Calculated properties

## SrPt4As6 (space group C2/c, #15)
GW (G0W0 from HSE06) results
renormalisation factor Z at the valence-band maximum: 0.79
quasiparticle renormalization factor Z at the CBM: 0.79

## amorphous titanium-oxygen (33.3 at.% Ti and 66.7 at.% O), oxygen-site nitrogen, mean over sites, Fermi level at the valence band's top, against N2 molecules and O2 molecules
HSE06 results
remark: this method failed its lab check; a learned potential made the glass
formation energy E^f[X^q] at q = +1: 2.27 eV
formation energy E^f[X^q] at q = 0: 5.14 eV
formation energy E^f[X^q] at q = -1: 7.06 eV

## Mg2Ir2Al (space group Immm)
r2SCAN results
density of states at the Fermi energy including spin-orbit interaction: 0.40 per eV per atom
cohesive energy per atom with spin-orbit coupling (SOC): 4.50 eV per atom

## CoRhZn2 (space group I4/mmm, #139), double counting: fixed, bands: r2scan, kelvin: 600
r2SCAN+DMFT at 600 K with a fixed double counting results
share of the density of states projected onto magnetic ions at the poorer gap edge in dynamical mean-field theory (0 if there is no gap or a wide band sets it): 0.00 %

## ScSn2TaO6 (space group P4/mmm, #123)
PBEsol results
enthalpy of formation: -2.28 eV per atom

## Sc6Co5Rh (space group Cmmm, #65)
r2SCAN results
shear elastic modulus: 66.1 GPa
Young's modulus: 164 GPa
transverse contraction ratio: 0.24
volumetric mass density: 5.88 g/cm³
inverse volume compressibility: 107 GPa
universal anisotropy index (5G_V/G_R + K_V/K_R − 6): 0.10

## SrMnHf2S6 (space group C2/m, #12)
HSE06 results
calculated band gap: 2.14 eV

## Zr3Co2In2 (space group Cmmm)
r2SCAN results
4d-projected electron count per Zr site in the occupied bands: 3.1
mean energy of the filled zirconium 4d states measured from the Fermi level: -2.21 eV
3d-projected electron count per Co site in the occupied bands: 7.8
mean energy of the filled cobalt 3d states measured from the Fermi level: -2.48 eV
5s-projected electron count per In site in the occupied bands: 1.1
mean energy of the filled indium 5s states measured from the Fermi level: -6.22 eV

## Ti4WAu3 (space group P4/mmm)
r2SCAN results
density of states at the Fermi energy including spin-orbit interaction: 0.86 per eV per atom

## FePS3 (space group C2/m, #12)
vdW-DF-cx results
spin moment per Fe atom: 0.00 μB
expt.: ordered moment = 4.52 μB (monoclinic layered, single crystal, for Fe, 2 K, single-crystal neutron diffraction)

## Zr2FePdSb2 (space group I-42d, #122)
r2SCAN results
square root of the per-axis mean-square displacement (MSD) of Zr at 0 K: 0.035 angstrom
square root of the per-axis mean-square displacement (MSD) of Fe at 0 K: 0.039 angstrom
square root of the per-axis mean-square displacement (MSD) of Pd at 0 K: 0.034 angstrom
square root of the per-axis mean-square displacement (MSD) of Sb at 0 K: 0.033 angstrom

## amorphous Zr-La-Mg-Hf-O-N (cation ratio Zr:La:Mg:Hf = 34:31:24:11, N/(N+O) = 0.12)
r2SCAN with HSE06's shift results
remark: a learned potential made the glass
calculated optical band gap (Tauc): 4.178 eV
refractive index at a wavelength of 633 nm: 2.126

## TaRh3Al2 (space group P4/mmm, #123)
PBEsol + spin-orbit coupling results
unscreened plasma frequency: 5.3 eV
root-mean-square Fermi velocity: 0.69 ×10⁶ m/s
logarithmic moment ω_ln of the Eliashberg function: 14 meV
λ-weighted rms phonon frequency √⟨ω²⟩: 17 meV
λ⟨ω²⟩: 80 meV²
energy below which phonons contribute 50% of the EPC constant λ: 12 meV

## HfV2Al4 (space group I4/mmm, #139)
rSCAN results
remark: doubtful: it includes the strain energy of another functional's geometry
enthalpy of formation: -0.39 eV per atom

## AgAu4Bi (space group P6/mmm)
r2SCAN results
imaginary part of the interband dielectric function at 0.5 eV: 80
imaginary part of the interband dielectric function at 0.75 eV: 35
imaginary part of the interband dielectric function at 1 eV: 25
imaginary part of the interband dielectric function at 1.25 eV: 20
imaginary part of the interband dielectric function at 1.5 eV: 16
imaginary part of the interband dielectric function at 2 eV: 11

## MgHg2S3 (space group P3m1, #156)
CAM-B3LYP results
remark: without LO-TO splitting
highest phonon wavenumber at q = 0 (without LO–TO splitting): 374 cm-1